trirutile cobalt antimonate by r2SCAN meta-GGA → volume 11.3 Å3/atom [lab value: volume 11.14 Å³/atom (diffraction)]
Ga2O3 (Pbcn), C on O's site, site 8d at 0.15 0.39 0.4 by r²SCAN with HSE06 band edges (remark: further charges may be stable) → transition level ε(4+/0) measured from the VBM 2.83 eV, transition level ε(4+/0) measured down from the CBM 1.47 eV, transition level ε(0/−) measured from the VBM 2.89 eV, transition level ε(0/−) measured down from the CBM 1.41 eV, transition level ε(−/2−) measured from the VBM 3.80 eV, transition level ε(−/2−) measured down from the CBM 0.50 eV
LaSbOSe2 (P4/nmm), (001) surface, ending in Se over Sb by r²SCAN+rVV10 → directionally averaged tensile surface stress 0.3 N/m
amorphous Ge34Sb31Te35 by r²SCAN+rVV10 (remark: a learned potential made the glass; this method failed its lab check; its conductivities tend to be low) → Allen-Feldman thermal conductivity at 100 K 0.148 W/m·K, Allen-Feldman thermal conductivity at 150 K 0.154 W/m·K, Allen-Feldman thermal conductivity at 200 K 0.157 W/m·K, Allen-Feldman thermal conductivity at 250 K 0.158 W/m·K, Allen-Feldman thermal conductivity at 400 K 0.159 W/m·K, Allen-Feldman thermal conductivity at 500 K 0.160 W/m·K
tetragonal Pd4BiAs2 (No. 136) by r2SCAN meta-GGA → NN Pd–As separation 2.50 Å, NN Pd–Bi separation 3.13 Å
CoSi (110)/YAlO3 (100), fit 2 by r²SCAN+rVV10 with HSE06 band edges (remark: this method failed a lab check: a barrier's change between two metals on one substrate) → n-SBH 3.15 eV, p-SBH 4.21 eV
La6As3Se2S (C2/m) by r²SCAN+rVV10 → computed bandgap 0.00 eV
rhombohedral Sr3Sc4O9 (No. 146) by r2SCAN meta-GGA → shear modulus of elasticity 66 GPa, Young's modulus E 171 GPa
orthorhombic La6SnP4 (No. 63), tin-119 Mössbauer spectra by r²SCAN+rVV10 → Sn Mössbauer isomer shift with respect to CaSnO3 or SnO2 1.96 mm/s, quadrupolar splitting for Sn 0.20 mm/s, electric field gradient Vzz at Sn 2.12 ×10²¹ V/m², EFG asymmetry parameter η at the Sn site 0.99
orthorhombic tetraindium tritelluride (No. 58), H_i defect by a hydrogen-like model (on r²SCAN+rVV10's band mass) (remark: a hydrogen-like estimate) → ionization energy of the deepest defect level, measured from the nearer band edge 0.00 eV, defect donor level below the conduction band edge 0.00 eV
monoclinic PZT 75/25 (No. 8) by r2SCAN meta-GGA (remark: signs depend on the cell's orientation) → electrooptic constant r11 12.2 pm/V, electrooptic constant r42 -10.4 pm/V, electrooptic constant r23 -5.79 pm/V, electrooptic constant r33 -5.26 pm/V, electrooptic constant r62 3.46 pm/V, electrooptic constant r53 2.62 pm/V
tetragonal Sr2Pd4CuAs3 (No. 115) by r2SCAN meta-GGA → small-sphere absorption in water over the 400–700 nm range 26 μm²/μm³, small-sphere absorption in water over the 700–1350 nm range 9.3 μm²/μm³
YBi(BO3)2 (R-3) by r²SCAN shifted to the HSE06 gap + spin-orbit coupling → RI (long-wavelength limit) 1.96, electronic dielectric constant 3.85, n(589 nm) 2.02, double refraction at long wavelengths 0.074, Δn at 589 nm 0.082, νd 25
rhombohedral BiAlO3 (No. 161) by r2SCAN meta-GGA → ΔEf -2.26 eV/atom
trigonal Cs3CaCr2Br9 (No. 164) by r²SCAN+U+rVV10 → volume 31.7 Å3/atom
tetragonal Sr2Pt4AlGe3 (No. 115) by r2SCAN meta-GGA → width of the hyperbolic region 0.00 eV, average interband ε₂ between 800 and 2500 nm 38